* half-Heusler TiCoSb (F-43m), at 4 GPa: r²SCAN (remark: without LO-TO splitting) maximum zone-center phonon frequency (no LO-TO splitting) 275 cm^-1 [experimental value: TiCoSb (half-Heusler, F-43m) at ambient pressure: highest zone-centre phonon = 264 cm⁻¹ (300 K, Raman spectroscopy)]
* LiPd₂Hf (#225): PBEsol formation energy per atom -0.60 eV atom⁻¹
* Ti₁₂Hg₇Sr₅O₃₆ (#44): r²SCAN formation energy per atom -2.66 eV atom⁻¹
* ZnS (#216), cell parameters taken from ZnSe: HSE06 calculated E_gap 2.77 eV [experimental value: ZnS (sphalerite, F-43m): band gap = 3.8 eV (p-type)]
* AlMnIr₂ (#123): r2SCAN with spin-orbit coupling, self-consistent self-consistent r2SCAN magnetocrystalline anisotropy constant K 2.15 MJ/m³, self-consistent r2SCAN magnetic anisotropy energy per magnetic atom 0.738 meV
* ZnCuS₂ (#115): r²SCAN average volume per atom 18.4 A^3/atom
* 2H-SiC (P63mc), +4.5% biaxial strain in the (10-10) plane: PET-OMAD-S (machine-learned potential) strain energy per atom 63.93 meV/atom, avg. in-plane stress (+ = tension) 20.33 GPa
* tetragonal TiSrO₃ (#140): r2SCAN+rVV10 density 5.15 g/cc, energy above the lowest-energy combination of other phases -53 meV/atom, E_coh per atom 6.61 eV atom⁻¹ [experimental value: TiSrO3 (cubic, Pm-3m): density = 5.1 g/cm³ (298 K)]
* MoTaLiO₆ (#60): r²SCAN calculated EP at the smallest direct gap 0.20 eV
* B1 LiF, ε_biax = +1% in the (111) plane: PBEsol (remark: without LO-TO splitting) maximum zone-center phonon frequency (no LO-TO splitting) 301 cm^-1 [experimental value: unstrained LiF (Fm-3m): highest zone-centre phonon = 305.2 cm⁻¹]
* hexagonal NiSb: r²SCAN density 8.75 g/cc, E_coh per atom 3.85 eV atom⁻¹, electronic density of states at the Fermi level N(EF) 0.43 per eV per atom [experimental value: density = 8.23 g/cm³ (breithauptite, specific gravity)]
* NbLiB₄ (#191): r²SCAN average volume per atom 9.3 A^3/atom
* Zn₂CdSb₂ (#164): revTPSS mean density of states in a window of roughly ±0.2 eV centred on EF 0.246 states/eV per atom
* ZnAuMn₂ (#225): r²SCAN density 9.99 g/cc, energy above the lowest-energy combination of other phases 69 meV/atom, E_coh per atom 3.04 eV atom⁻¹, electronic density of states at the Fermi level N(EF) 0.52 per eV per atom
* TaN (#189), under 6 GPa pressure: PBEsol average volume per atom 11.0 A^3/atom [experimental value: TaN (P-62m) at ambient pressure: volume = 11.34 Å³/atom (diffraction)]
* Fe3(H2PO4)(PO4)(OH)5·H2O (Cm): r2SCAN+rVV10 energy lowering from the most stable collinear to a spiral spin structure 5.0 meV per magnetic atom, canting angle from collinear alignment of the spin spiral's closest spins that rotate relative to each other 72 degrees
* Pb₅Pd₈Na₃ (#221): r2SCAN+rVV10 density 10.95 g/cc, E_coh per atom 3.64 eV atom⁻¹, electronic density of states at the Fermi level N(EF) 0.42 per eV per atom
* InCdSr (#62): r2SCAN, for the best-conducting or the mean polarisation first plasmon energy Ep (best-conducting or mean polarisation) 9.93 eV
* SnSi5C6 (P3m1): HSE06 calculated maximum bandgap in the neighbourhood of the Fermi energy 1.560 eV, calculated energy gap between occupied and unoccupied states 1.560 eV
* LiPdSn4 (I4/mcm): r²SCAN solar absorptance αs (flat surface) 28 %, plasmonic FOM (−Re ε/Im ε) at 250 nm 1.00, R at 250 nm 61 %, visible light transmittance of a film 10 nm thick 15 %
* MnKCsH₆ (#216): PBEsol largest local spin magnetic moment μ_spin 3.062 Bohr magnetons
* ZnHgCdTe₃ (#44), +3% (001) biaxial strain, out-of-plane dimension fixed: GLLB-SC mh* (harmonic average over directions) 0.084 m_e
* Ti₂WHfSi₄ (#6), ε_biax = +2% in the (010) plane: r²SCAN longest W–X distance (X = first-shell neighbor) 2.754 Å, εzz (z normal to the (010) plane) -1.916 %
* alpha-BeSO₄, ε_biax = -2% in the (001) plane: PBEsol cell parameter a 4.437 Å, unit cell dimension c 7.009 Å, density 2.529 g/cc, mean nearest-neighbor separation 1.505 Å, shortest Be–neighbor distance in the first coordination shell 1.621 Å, longest Be–X distance (X = first-shell neighbor) 1.621 Å [experimental value: unstrained BeSO4 (I-4): a = 4.49, c = 6.9 Å (diffraction); unstrained BeSO4 (α, tetragonal, I-4): density = 2.44 g/cm³]
* Be₈Cu₄Pd₃ (#139): r²SCAN bulk modulus K 162 GPa
* vacancy-ordered double perovskite SnCs₂I₆: PBEsol average volume per atom 42.9 A^3/atom [experimental value: volume = 43.67 Å³/atom (293 K, diffraction)]
* Al₃P₂N (#44): TPSS formation energy per atom -0.77 eV atom⁻¹
* FeKF₃ (#12): r²SCAN calculated E_gap 0.64 eV
* Os (#194), ε_biax = -1.6% in the (0001) plane: PBEsol average volume per atom 13.5 A^3/atom [experimental value: unstrained Os (P63/mmc): volume = 13.98 Å³/atom (diffraction)]
* V₂Fe₂O₇ (#2): r²SCAN density 4.85 g/cc, E_coh per atom 5.68 eV atom⁻¹
* ordered Cd₀.₅Zn₀.₅S (#115), ε_biax = +2.4% in the (001) plane: Stillinger-Weber (force field) strain energy per atom 9.707 meV/atom, avg. in-plane stress (+ = tension) 2.855 GPa
* AgBr₃ (#166): vdW-DF3-opt2 average volume per atom 30.3 A^3/atom